Calculated properties

MoBa2O5 (space group Pna21, no. 33)
functional: hybrid DFT (HSE06)
computed Eg (direct): 4.20 eV
computed band-gap energy (incl. SOC): 4.16 eV

K3Co(CN)6 (space group P21/c)
functional: DFT (r2SCAN)
computed Eg (direct): 4.85 eV

MoNa3O3F3 (space group R3, no. 146)
functional: hybrid DFT (HSE06)
computed Eg (direct): 5.75 eV
computed band-gap energy (incl. SOC): 5.57 eV

C3H11N6O3PS2 (space group P-1, no. 2)
functional: r²SCAN+rVV10
computed Eg (direct): 3.96 eV

SrAg2F8 (space group I422)
functional: GW (G0W0@r²SCAN)
computed Eg (direct): 5.62 eV
quasiparticle residue at the top of the valence band: 0.75
quasi-particle pole strength at the conduction band bottom: 0.77
computed band-gap energy (incl. SOC): 5.46 eV
computed spin-orbit-corrected direct band-gap energy: 5.60 eV

C24H26N4O4 (space group P-1, no. 2)
functional: hybrid DFT (HSE06)
computed Eg (direct): 3.34 eV
computed band-gap energy (incl. SOC): 3.33 eV

ZnHfAsN (space group R-3m, no. 166)
functional: hybrid DFT (HSE06)
computed Eg (direct): 1.04 eV
computed band-gap energy (incl. SOC): 0.00 eV

LiB13C2 (space group Imma)
functional: DFT (r2SCAN)
computed Eg (direct): 3.18 eV

Y0.5Dy1.5O3 (space group Ia-3), random alloy
functional: hybrid DFT (HSE06)
remark: 4f levels left out
computed Eg (direct): 5.59 eV
computed Eg bowing factor: 0.01 eV

PtSrH4 (space group C2/c, no. 15)
functional: r²SCAN+rVV10
computed Eg (direct): 2.84 eV

BeCdSn2As4 (space group I-42m)
functional: r²SCAN+rVV10
computed Eg (direct): 0.33 eV
computed band-gap energy (incl. SOC): 0.23 eV

Al2GeSe (space group Pmc21, no. 26)
functional: hybrid DFT (HSE06)
computed Eg (direct): 1.55 eV
computed band-gap energy (incl. SOC): 1.37 eV

Tl3La2NdSe6 (space group C2/m)
functional: hybrid DFT (HSE06)
remark: 4f levels left out
computed Eg (direct): 2.49 eV
computed band-gap energy (incl. SOC): 1.90 eV
computed spin-orbit-corrected direct band-gap energy: 2.40 eV

cubic ZrCaO3
functional: hybrid DFT (HSE06)
computed Eg (direct): 5.33 eV

Ca6FeN5 (space group C2)
functional: hybrid DFT (HSE06)
computed Eg (direct): 1.86 eV

orthorhombic SnZnN2 (space group Pna21, no. 33)
functional: hybrid DFT (HSE06)
computed Eg (direct): 1.41 eV
computed band-gap energy (incl. SOC): 1.41 eV
density: 6.55 g/cm^3
energy relative to the most stable decomposition products: 26 meV atom⁻¹

SrGe2 (space group Pnma, no. 62)
functional: hybrid DFT (HSE06)
computed Eg (direct): 1.04 eV
computed band-gap energy (incl. SOC): 0.81 eV

LuKFr2Cl6 (space group Fm-3m, no. 225)
functional: hybrid DFT (HSE06)
computed Eg (direct): 6.44 eV
computed band-gap energy (incl. SOC): 6.42 eV
computed spin-orbit-corrected direct band-gap energy: 6.42 eV

VCuLiO4 (space group Imma, no. 74)
functional: DFT (r2SCAN)
computed Eg (direct): 1.08 eV
lab value: optical gap = 2.15 eV (single crystal, along b, ellipsometry on cooling)

In2TeS4 (space group I4/m, no. 87)
functional: hybrid DFT (HSE06)
computed Eg (direct): 2.71 eV
computed band-gap energy (incl. SOC): 2.42 eV
computed spin-orbit-corrected direct band-gap energy: 2.73 eV

RuCrO5 (space group P4/n, no. 85)
functional: HSE06+D3
computed Eg (direct): 1.74 eV
density: 4.94 g/cm^3

Ti5Sr2Ba3O15 (space group C2/m, no. 12), structure relaxed at the r²SCAN level
functional: B3LYP
computed Eg (direct): 3.70 eV
lab value: Ba0.6Sr0.4TiO3 (alloy, Pm-3m): smallest direct gap = 3.55 eV (film, optical transmission)

AuY2KO5 (space group P4/mbm, no. 127)
functional: hybrid DFT (HSE06)
computed Eg (direct): 3.20 eV
computed band-gap energy (incl. SOC): 3.13 eV

CoFe(PO4)2 (space group P21/m)
functional: hybrid DFT (HSE06)
computed Eg (direct): 2.83 eV